DFT results

Calculations on Cs2CaMnI6 (P-3m1) with DFT-HSE06 yield a computed least direct gap of 3.82 eV and a computed band gap with spin-orbit coupling of 3.67 eV.

Calculations on Li4Sm3DyTe8 (R-3m) with r2SCAN+rVV10 yield an electron mass (in the ab plane) of 0.40 m_e and an electron mass (along c) of 0.50 m_e.

Calculations on a Se antisite on the Cd site (Se_Cd) in Cd2OSe (I-42d) (in the growth that favours it most) with r2SCAN with HSE06 band edges (remark: further charges may be stable) yield a formation energy with Fermi level at valence band top (charge +2) of 0.73 eV and a formation energy with Fermi level at valence band top (charge +1) of 1.18 eV.

Calculations on Y8SiP3Te4 (R-3m) with r2SCAN+rVV10 yield a reflectance (450 nm) of 31 %, a reflectance (550 nm) of 28 %, a reflectance (633 nm) of 31 % and a reflectance (650 nm) of 31 %.

With r2SCAN+U, we obtain for Ra2CuWO6 (I4/mmm) a magnetic moment of 0.00 μB per atom.

Calculations on free carriers (electrons) in SrLaAlS4 (P21/m) with r2SCAN + SOC yield a highest power factor over relaxation time (300 K) of 3.4 ×10¹⁰ W/(m K² s), a highest power factor over relaxation time (600 K) of 9.2 ×10¹⁰ W/(m K² s) and a highest power factor over relaxation time (900 K) of 16 ×10¹⁰ W/(m K² s).

Calculations on MgGeSb2 (I-42d) with r2SCAN + SOC (remark: The undoped crystal's own electrons and holes change the coefficient by 10 μV/K or more up to 10¹⁸ per cm³ at 600 K and up to 10¹⁹ at 900 K, and the second set's often at heavier doping and lower temperature too. Those values hang on the gap, and on giving electrons and holes the same relaxation time. r2SCAN usually makes a gap too narrow. HSE06 gives these bands a gap of 0.87 eV) yield a undoped Seebeck coefficient with scattering by density of states (300 K) of 592 μV/K, a undoped Seebeck coefficient with scattering by density of states (600 K) of 317 μV/K and a undoped Seebeck coefficient with scattering by density of states (900 K) of 221 μV/K.

Calculations on CeSe2I2 (C2/m) with r2SCAN+rVV10 yield an energy above hull of 39 meV/atom, a cohesive energy of 3.77 eV/atom, a density of 5.05 g/cm³ and a formation energy with spin-orbit coupling of -1.234 eV/atom.

Calculations on In3GaAlN5 (R3m) with DFT-r2SCAN yield an electron effective mass of 0.08 electron masses.

Calculations on WRh2Cu (Pmmm) with optB88-vdW yield a density of states within about 0.2 eV of the Fermi level of 0.553 states/eV per atom and a mean Fermi velocity of 5.741 10⁵ m/s.

Calculations on SrScIr2Ga2 (P-3m1) with rev-vdW-DF2 yield a volume of 20.1 Å³ per atom.

Calculations on La6As2SbBi3 (C2/m) (at 6 GPa) with DFT-PBEsol yield a lowest optical phonon at the zone centre (negative if imaginary) of 43.81 cm⁻¹.

With DFT-r2SCAN, we obtain for LiCdPS4 (I-4) an energy above hull of 0.0 meV/atom, a cohesive energy of 3.30 eV/atom and a density of 2.80 g/cm³.

Calculations on Cu3Fe2(SeO3)6 (P21/c) with DFT-HSE06 yield a computed least direct gap of 3.41 eV.

Calculations on BiSbTe5 (Cm) (-3% uniaxial strain along [010]) with rVV10 (remark: without LO-TO splitting) yield a highest zone-center phonon of 163 cm⁻¹.

Calculations on skutterudite CoSb3 with vdW-DF2 yield an isotropic shear modulus of 44.3 GPa, an isotropic Young's modulus of 107 GPa, an isotropic Poisson's ratio of 0.204, an elastic constant C11 of 132 GPa, an elastic constant C12 of 24.3 GPa and an elastic constant C13 of 24.3 GPa. In the lab, CoSb3 (Im-3) shows a shear modulus of 61 GPa (skutterudite, 298 K, 99% dense), a Young's modulus of 148 GPa (ultrasound and nanoindentation) and a Poisson's ratio of 0.2 (skutterudite, 298 K, 99% dense).

Calculations on RhIr2Al3 (P4/mmm) with DFT-r2SCAN yield a states at the Fermi level of 0.21 per eV per atom.

Calculations on Hf2Au in contact with c-BN(110) with DFT-r2SCAN yield an interface energy of 2.49 J/m².

Calculations on SrIrF6 (P-1) with DFT-r2SCAN yield a shear modulus of 27.2 GPa, a Young's modulus of 69.6 GPa, a Poisson ratio of 0.28, a density of 6.34 g/cm³, a hydrostatic bulk modulus of 51.4 GPa and a universal anisotropy index of 0.50.

Calculations on CaHgGa2Cl8 (R-3) with r2SCAN+rVV10 yield a formation energy of -1.59 eV per atom.

Calculations on Ca2Pd3Ga4 (Fmmm) with DFT-r2SCAN yield a states at the Fermi level of 0.41 per eV per atom.

Calculations on ZrPd3In2 (P-3m1) with DFT-r2SCAN yield an interband ε2 (0.5 eV) of 72, an interband ε2 (0.75 eV) of 42, an interband ε2 (1 eV) of 32, an interband ε2 (1.25 eV) of 23, an interband ε2 (1.5 eV) of 15 and an interband ε2 (2 eV) of 14.

With DFT-r2SCAN, we obtain for Na4Ga3Ge3O12Cl (P-43n) a shear modulus of 20.8 GPa, a Young's modulus of 55.4 GPa, a Poisson ratio of 0.34, a density of 3.27 g/cm³, a hydrostatic bulk modulus of 56.4 GPa and a universal anisotropy index of 0.46.

With DFT-r2SCAN, we obtain for PrHo3S6 (P21/m) a mean on site force constant (Pr) of 119 N/m, a mean on site force constant (Ho) of 138 N/m and a mean on site force constant (S) of 111 N/m.

With MACE-MPA-0 (machine-learned potential), we obtain for ZrNi2Cu (I4/mmm) (remark: without LO-TO splitting) a highest zone-center phonon of 212 cm⁻¹.

Calculations on NaBeInBr4 (P21/m) with r2SCAN+rVV10 yield a hole mass (at 4° from the normal to the ab plane) of 0.61 m_e, a hole mass (along b) of 1.1 m_e and a hole mass (at 4° from a) of 1.3 m_e.

With DD-RSH-CAM, we obtain for RbMgCuTe2 (I-4m2) a computed smallest direct gap of 3.285 eV.

Calculations on a Ca antisite on the Sn site (Ca_Sn) in orthorhombic CaSnO3 with DFT-HSE06 (remark: further charges may be stable) yield a transition level above valence band (+2/-1) of 1.04 eV, a transition level below conduction band (+2/-1) of 3.15 eV, a transition level above valence band (-1/-2) of 1.28 eV and a transition level below conduction band (-1/-2) of 2.91 eV.

With r2SCAN+rVV10, we obtain for RbNaSn2Sb2 (P3m1) a computed band gap of 0.34 eV.

With r2SCAN+rVV10, we obtain for amorphous hafnium lanthanum silicon barium oxide (La/(Hf+La+Si+Ba) = 0.28, Si/(Hf+La+Si+Ba) = 0.08, Ba/(Hf+La+Si+Ba) = 0.06) (remark: a learned potential made the glass; this method failed its lab check; its conductivities tend to be low) a Allen-Feldman thermal conductivity (100 K) of 0.374 W/(m K), a Allen-Feldman thermal conductivity (150 K) of 0.497 W/(m K), a Allen-Feldman thermal conductivity (200 K) of 0.586 W/(m K), a Allen-Feldman thermal conductivity (250 K) of 0.649 W/(m K), a Allen-Feldman thermal conductivity (400 K) of 0.747 W/(m K) and a Allen-Feldman thermal conductivity (500 K) of 0.777 W/(m K).

Calculations on MoCr2MnAl2 (P4mm) with DFT-r2SCAN yield a Curie Weiss temperature of -2410 K.

Calculations on BiSbGeO5 (Cm) (+2.4% uniaxial strain along [001], other dimensions held) with r2SCAN0 yield a computed band gap of 4.64 eV.